Calculated properties

Ca2Co4Ge3P in P4mm, gap: HSE06, wavelength: 365, period: 100, width: 30, height: 150 by PBEsol, with independent particles -> film's refractive index n at 365 nm 2.16, film's extinction coefficient k at 365 nm 2.46
ordered Hf0.75Ti0.25C in R-3m, V_C⁰ center by DFT (r2SCAN) -> change of the net moment by a vacancy 0.00 μB
NbVBr6 in I4/mmm by DFT-PBEsol -> net moment 0.0 μB/atom
KMnO4, slab cut parallel to the (001) plane, about 11 Å thick by DFT (r2SCAN) -> electron affinity 5.6 eV
CdO in Fm-3m, +2.4% biaxial strain in the (001) plane by PET-OMat-S (machine-learned potential) -> volume 14 Å³/atom; vs measured: unstrained CdO (Fm-3m): volume 12.94 Å³/atom (diffraction)
Sr2PtAu3Sn4 in P-4m2 by DFT (r2SCAN) -> energy of formation -0.6 eV/atom
VFeCoPt in Pmmm by PET-OMat-S (machine-learned potential) -> volume 13 Å³/atom
MoFe2P12 in Pbcn, As_P center, site 8d at 0.09 0.44 0.36, in the growth that favours it most by r2SCAN with HSE06 band edges -> formation energy with Fermi level at valence band top (charge 0) 0.33 eV
Ni3PtSi4 in Pm by DFT (r2SCAN) -> elastic constant (C46) -7.9 GPa
Zr2NbCu in P4/mmm by DFT (r2SCAN) -> resistivity times mean free path along worst axis 11.9 ×10⁻¹⁶ Ω m²
Cu3VSeS3 in R3m, (10-11) facet, terminated by half a layer of Cu over Se, from the bulk band edges by DFT (r2SCAN) -> surface electron affinity 3.4 eV
MgIr in Cmmm by DFT (r2SCAN) -> states at the Fermi level 0.28 per eV per atom
TiRuAl2 in F-43m by DFT-PBEsol -> energy of formation -0.6 eV/atom
BeSn2HgSe4 in P2/m by DFT (r2SCAN) (remark: doubtful: it includes the strain energy of another functional's geometry) -> energy of formation -0.2 eV/atom
calcite-type GaBO3 in R-3c, -1.6% uniaxial strain along [0001] by DFT-PBEsol -> lowest optical phonon at the zone centre (negative if imaginary) 218.4 cm⁻¹, mean lattice thermal conductivity at 300 K 18.48 W/(m K), lattice thermal conductivity across the c axis at 300 K 18.07 W/(m K), lattice thermal conductivity along the c axis at 300 K 19.28 W/(m K), mean lattice thermal conductivity at 300 K with a single isotope of each element 18.80 W/(m K)
MnAuTe2 in R-3m by r2SCAN+rVV10 -> sizes of spin moments (with spin-orbit coupling, Mn) 4.07 μB
Rb4CePa3S12 in Im-3m by r2SCAN+rVV10 -> plasma frequency 1.71 eV, rms Fermi velocity 3.06 ×10⁵ m/s, resistivity times mean free path 52.1 ×10⁻¹⁶ Ω m²
Ta4Mo3 in I4/mmm by MACE-MPA-0 (machine-learned potential) -> lowest optical phonon at the zone centre (negative if imaginary) 56.39 cm⁻¹
V2AlC (0001) [P6_3/mmc] on ZnSiN2 (010) [Pna2_1] by r2SCAN+rVV10 (remark: this method failed a lab check: work of separation) -> work of separation 3.41 J/m²
Cu2TaAl in Cm by DFT (r2SCAN) -> energy of formation -0.2 eV/atom
ordered CaSe0.2S0.8 in C2/m, V_Se center by r2SCAN with HSE06 band edges (remark: further charges may be stable) -> zero phonon line (electron capture at charge +2) 1.66 eV, relaxation energy (electron capture at charge +2) 0.54 eV, mean phonon energy (electron capture at charge +2) 28 meV, lower bound on the Huang Rhys factor (electron capture at charge +2) 19.6, classical barrier to nonradiative capture (electron capture at charge +2) 0.57 eV, emission peak if radiative (electron capture at charge +2) 1.11 eV
CsTlCoCl6 in C2 by r2SCAN+U+rVV10 -> nearest neighbours (Co–Cl) 2.45 Å, nearest neighbours (Tl–Cl) 2.60 Å, nearest neighbours (Cs–Cl) 3.42 Å
Ti0.5Cr1.5AlC in P6_3/mmc, substitutionally disordered alloy by DFT (r2SCAN) -> mixing energy 24.7 meV/atom, interaction parameter 0.264 eV per shared site, density 4.95 g/cm³, volume above Vegard's law -0.4 %
Ag3Mg2F7 in I4/mmm by DFT (r2SCAN) -> strongest infrared line 555 cm-1, strongest infrared line's intensity 676 km/mol, total infrared intensity 2741 km/mol, highest polar longitudinal frequency 600 cm-1